First-principles data

compound	space group	case	functional	remark	result	experimental value
Ge2SSe	R-3m	-	TPSS	-	computed band gap 0.00 eV	Ge2SSe (alloy, Pnma): band gap = 1.28 eV (optical absorption)
CsCl-type silver bromide	-	-	r2SCAN	-	net magnetic moment 0.00 μB/atom	-
ScGe2As3S	P3m1	-	r²SCAN+rVV10	-	density 4.57 g/cm³; cohesive energy 4.07 eV/atom; states at Fermi level 0.13 per eV per atom	-
TlTa(BO3)2	R-3c	-	r2SCAN	-	bulk modulus 61 GPa	-
monoclinic InGaO3(100) surface	C2/m	19.1 Å thick	LDA	-	surface ionization energy 7.02 eV	-
LiPdH	P4/mmm	-	PBEsol	-	phonon-limited resistivity at 300 K 3.8 μΩ cm	-
InGaSe2	Cm	ultrathin sheet, 1-layer-thick film	PBE+D3(BJ)	-	cleavage energy 0.33 J/m2	-
BiNbS2	P-6m2	-	r²SCAN+rVV10	-	density 7.02 g/cm³; energy above competing phases 8 meV/atom; cohesive energy 4.84 eV/atom; states at Fermi level 0.16 per eV per atom	-
KCu2VSe4	Ama2	-	r2SCAN	-	net magnetic moment 0.00 μB/atom	-
ZrTiN	Cmmm	-	r2SCAN	-	density 5.98 g/cm³; energy above competing phases 34 meV/atom; cohesive energy 6.44 eV/atom; states at Fermi level 0.49 per eV per atom	-
LiAg	P4/mmm	-	PBEsol	doubtful: the cell and its end members may not have kept one structure	energy of mixing from Li and Ag in the Fm-3m structure -190.3 meV/atom	-
TiSiC2	R3m	-	PET-OMat-S (machine-learned potential)	-	lowest optical phonon at the zone centre (negative if imaginary) 152.1 cm⁻¹	-
LaCeCu2Sn2	P-6m2	superlattice with 2/2 periodicity	PBE	-	net magnetic moment 0.14 μB/atom	-
TlRhSn2S6	Cmcm	-	r²SCAN+rVV10	-	volume 25.7 Å³/atom	-
LaBeSi	P-6m2	-	r2SCAN	-	volume 20.4 Å³/atom	-
Ni3Cr2S6	P-31m	-	r²SCAN+rVV10	-	density 4.71 g/cm³; cohesive energy 4.39 eV/atom	-
LaPS	Pnma	-	r2SCAN	-	formation energy -1.84 eV/atom	-
monazite-type BiPO4	P21/c	-	DD-r²SCANH with spin-orbit coupling	-	excess of the least direct gap over the band gap by DD-r2SCANH 0.08 eV	-
Pd2O3F2	C2/m	-	r2SCAN	-	density 6.31 g/cm³; energy above competing phases 70 meV/atom; cohesive energy 3.40 eV/atom	-
PdAu2	Cmcm	-	r2SCAN	-	net magnetic moment 0.00 μB/atom	-
CsCl-type MgPd	Pm-3m	-	r2SCAN	-	density of states within about 0.2 eV of the Fermi level 0.428 states/eV per atom; mean Fermi velocity 8.359 10⁵ m/s; Drude plasma energy (mean over directions) 7.814 eV; resistivity times mean free path, ρλ (mean over directions) 8.080 10⁻¹⁶ Ω m²	-
TiWTaAl	F-43m	-	PET-OMAD-S (machine-learned potential)	-	shear modulus (Hill average) 42.47 GPa; Young's modulus (Hill average) 117.5 GPa; elastic constant C11 184.5 GPa; elastic constant C12 158.2 GPa; elastic constant C44 88.07 GPa; Poisson's ratio (Hill average) 0.383	-
barium indium niobate (Ba2InNbO6)	Fm-3m	-	G0W0 from r²SCAN	-	least direct gap by G0W0 from r2SCAN 5.53 eV; excess of the least direct gap over the band gap by G0W0 from r2SCAN 0.06 eV	-
LiBe2GaS4	I-4	-	r2SCAN	-	net magnetic moment 0.00 μB/atom	-
selenium dioxide (SeO2)	Cc	-	r2SCAN	-	formation energy -0.66 eV/atom	SeO2 (P42/mbc): formation enthalpy = -56.33 kcal/mol (298 K)
K2SrC2O6	R-3m	-	r2SCAN	-	density 2.889 g/cm³; mean distance to the nearest neighbour 1.689 Å; lattice constant a 5.471 Å; lattice constant c 19.01 Å; mean distance from the Sr site to its 6 nearest neighbours 2.469 Å	-
magnesium thiogallate (MgGa2S4)	P-3m1	(0001)-oriented surface	r²SCAN+rVV10	-	surface semilocal ionisation energy 5.85 eV; surface semilocal electron affinity 4.03 eV	-
half-Heusler LiMgBi	F-43m	-	HSE06	-	computed band gap 1.09 eV	band gap = 0.4 eV (antifluorite type)
Sr4Fe3SnO12	Im-3	-	PBE	-	volume 12.3 Å³/atom	-
KNaAu2Se2	P21/m	-	HSE06	-	computed least direct gap 2.88 eV	-
La2CdTe4	Fd-3m	-	r²SCAN+rVV10	-	bulk modulus 42 GPa	-
alpha-Sn	Fd-3m	+2% uniaxial strain along [111]	PBEsol	-	volume 35.3 Å³/atom	unstrained Sn (Fd-3m): volume = 34.19 Å³/atom (diffraction)